Simulation summary

Experiment gives InBr (Cmcm) an electronic permittivity of 6.5. r²SCAN predicts that InBr in Cmcm has a r2SCAN electronic dielectric constant of 7.64.
HSE06 defect and phase energies in mass-action equilibrium gives GaSe containing 10^16.6 Cd atoms/cm³, grown at 700 °C and anion richness 0.9 (0 = anion-poor, 1 = anion-rich) a log10 of the solid solubility limit in atoms/cm³ of 16.67 and a chemical potential excess over saturation of -0.0244 eV.
Measurements on ScB2 (P6/mmm) find a Young's modulus of 480 GPa (experiment quoted from Levchenko et al.). GGA-PBEsol predicts that AlB2-type ScB2 in P6/mmm has a mean density of states in a window of roughly ±0.4 eV centred on E_F of 0.292 states/eV per atom, a Hill shear modulus of 203.8 GPa, an aggregate Young's modulus Y (VRH) of 456.7 GPa, a c11 of 514.9 GPa, a c12 of 52.79 GPa and a c13 of 72.77 GPa.
DFT-LDA predicts that ordered ZnS0.5Se0.5 in No. 115 (+1.5% biaxial strain in the (001) plane) has a ΔE vs. the undeformed cell of 2.568 meV atom⁻¹ and a ⟨σ_∥⟩ (tension positive) of 1.348 GPa.